[r²SCAN+rVV10] NaEuPO4 (space group P3m1) (remark: the magnetic order is undecided): largest site-resolved magnetic moment = 6.82 μ_B, Js = 0.93 T, energetic preference for ferromagnetism over the lowest-lying alternative ordering = 1 meV per magnetic atom
[r2SCAN] LiPdAl2 (space group Fm-3m): r2SCAN electron-phonon resistivity at 300 K in the lowest-resistivity direction = 5.79 micro-ohm cm, r2SCAN electrical resistivity anisotropy ratio (max/min) = 1, ρph(77 K) from Ziman's formula with r2SCAN = 0.69 micro-ohm cm, temperature coefficient of the phonon-limited resistivity at 300 K = 0.39 % per K, τ_Drude (300 K, r2SCAN) = 16.0 fs, intraband plasma energy at the r2SCAN level = 7.27 eV
[r²SCAN+U] KCoO2 (space group P4/nmm): bulk modulus K = 76 GPa
[r2SCAN] Ni3Pb2S2 (space group R-3m): mass density = 8.73 g/cm3, decomposition energy (negative if stable) = 4 meV atom⁻¹, crystal binding energy relative to isolated atoms = 4.02 eV atom⁻¹, DOS(EF) = 0.46 per eV per atom; vs measured: density = 8.87 g/cm³ (shandite, calculated from X-ray cell)
[r2SCAN] Pt2O3F2 (space group C2/m): ΔHf = -0.88 eV atom⁻¹
[LDA] ZnIn2Se4 (space group I-4): atomic volume = 25.7 Å³ per atom; vs measured: volume = 26.60 Å³/atom (diffraction)
[r²SCAN, of the electrons alone, at long wavelengths] LiGaCl4 (space group I-4): n_max − n_min = 0.017, RI = 1.623
[r2SCAN] Na4Cl3F (space group Pm-3m): calculated energy band gap = 5.96 eV
[HSE06] ilmenite FeTiO3 (space group R-3): calculated energy band gap = 1.87 eV
[r2SCAN] LiMn3Co3P4 (space group P-6m2): ΔHf = -0.61 eV atom⁻¹
[r2SCAN] AlB2-type TaB2, -2.4% strain applied along the [11-20] axis: near-Fermi-level density of states (DOS, window half-width ≈ 0.2 eV) = 0.324 states/eV per atom, mean Fermi velocity ⟨vF⟩ = 8.999 10⁵ m/s, isotropically averaged Drude plasma energy = 9.420 eV, product of resistivity and electron mean free path, averaged over directions = 5.714 10⁻¹⁶ Ω m², energy difference ΔE with respect to the unstrained lattice = 8.978 meV atom⁻¹, σ (uniaxial, tension positive) = -13.40 GPa
[LDA] MnNiCl2I2 (space group Cm), sheet, 1 layer: largest single-site spin moment (m_max) = 4.448 μ_B
[PBE] NbPt3 (space group I4/mmm): mass density = 17.67 g/cm3, decomposition energy (negative if stable) = 15 meV atom⁻¹, crystal binding energy relative to isolated atoms = 6.56 eV atom⁻¹, DOS(EF) = 0.54 per eV per atom
[PET-OMAD-S (machine-learned potential)] rock-salt YAs (space group Fm-3m): atomic volume = 23.8 Å³ per atom; vs measured: volume = 24.21 Å³/atom (diffraction)
[PBEsol with the coupling to phonons] Sr2RhGe (space group P4/nmm): Sommerfeld constant γ = 5.69 mJ/(mol K²)
[r²SCAN+rVV10] RaHfS3 (space group Pnma): total magnetic moment per atom = 0.00 μB/atom
[PBE] Y3Au3Sb4 (space group I-43d): calculated minimum direct band gap = 0.77 eV
[PBEsol] GeC (space group P3m1), -4.5% biaxial strain in (0001), no Poisson relaxation: static εr = 10.4
[r²SCAN+U] Li3Mo4O8 (space group C2) (remark: the magnetic order is undecided): largest site-resolved magnetic moment = 1.72 μ_B, Js = 0.00 T
[HSE06] NaCrTe2 (space group P-3m1): calculated minimum direct band gap = 1.46 eV
[r²SCAN+D4] Bi2Ge2Te5 (space group C2/m): mass density = 6.81 g/cm3, decomposition energy (negative if stable) = 29 meV atom⁻¹; vs measured: Bi2Ge2Te5 (trigonal, P-3m1): density = 7.244 g/cm³ (calculated from lattice parameters)
[PET-MAD, harmonic (on a structure that the potential relaxed and DFT didn't)] MoH (space group P63/mmc), element: Mo: minimum optical mode frequency at Γ from a machine-learning force field (MLFF, imaginary modes negative) = 162 cm-1, ML-potential frequency of the top Gamma-point phonon excluding the LO shift = 875 cm-1, lowest vibrational wavenumber among modes that double the unit cell (machine-learned force field, negative when imaginary) = 104 cm-1, largest imaginary phonon frequency from a machine-learning potential (given as negative, 0 if none) = 0 cm-1, highest phonon frequency from a machine-learned interatomic potential = 911 cm-1, average phonon frequency from a machine-learning interatomic potential = 470 cm-1
[r²SCAN+D4] alpha-ZrNCl: mass density = 3.90 g/cm3, decomposition energy (negative if stable) = 50 meV atom⁻¹
[SevenNet-l3i5+D3(BJ) (machine-learned potential)] zinc-blende GaSb (space group F-43m), +2% strain applied along the [001] axis: energy difference ΔE with respect to the unstrained lattice = 1.149 meV atom⁻¹, σ (uniaxial, tension positive) = 0.680 GPa
[r2SCAN] KRh2B2 (space group Fddd): mass density = 5.89 g/cm3, crystal binding energy relative to isolated atoms = 5.06 eV atom⁻¹, DOS(EF) = 0.27 per eV per atom
[MACE-MPA-0 (machine-learned potential)] δ-TiN, +3.6% strain applied along the [001] axis: atomic volume = 9.8 Å³ per atom; vs measured: unstrained TiN (Fm-3m): volume = 9.49 Å³/atom (diffraction)
[r²SCAN+rVV10] TlMgCl3 (space group P63/mmc): mass density = 4.55 g/cm3, decomposition energy (negative if stable) = 16 meV atom⁻¹, crystal binding energy relative to isolated atoms = 3.46 eV atom⁻¹
[r²SCAN+rVV10] Rb4NaBi2 (space group R-3m): atomic volume = 44.5 Å³ per atom
[PBEsol on HSE06 bands + spin-orbit coupling] TiSiC2 (space group R3m), (0001) in-plane biaxial strain of -0.75%: hole mobility at 300 K averaged over x, y and z = 39.73 cm²/(V s), average hole mobility in the strained plane at 300 K = 26.41 cm²/(V s), out-of-plane hole mobility at 300 K (normal to the strain plane) = 66.38 cm²/(V s)
[LDA] Li4(SO4)S (space group P-42m): mass density = 2.13 g/cm3
[PBEsol] D022 TaAl3 (space group I4/mmm): bulk resistivity × MFP, basal plane = 56.78 10⁻¹⁶ Ω m², ρλ along the c-axis = 39.76 10⁻¹⁶ Ω m²
[Boltzmann equation in PET-MAD, on a structure that the potential relaxed and DFT didn't] Y4O5S (space group P-3m1), temperature: 300: average lattice thermal conductivity at 300 K from the Boltzmann transport equation with a machine-learned potential = 4.34 W m-1 K-1, phonon thermal conductivity in the direction of highest conductivity at 300 K from Boltzmann transport calculations with an ML potential = 4.87 W m-1 K-1, lowest directional lattice thermal conductivity at 300 K from the Boltzmann transport equation with a machine-learning interatomic potential = 3.29 W m-1 K-1, κL,max/κL,min at 300 K (MLIP, BTE) = 1.48, average isotopically pure lattice thermal conductivity at 300 K (BTE, machine-learning potential) = 4.36 W m-1 K-1, average phonon linewidth as a percentage of frequency at 300 K from a BTE calculation with a machine learning potential (MLP) = 2.8 %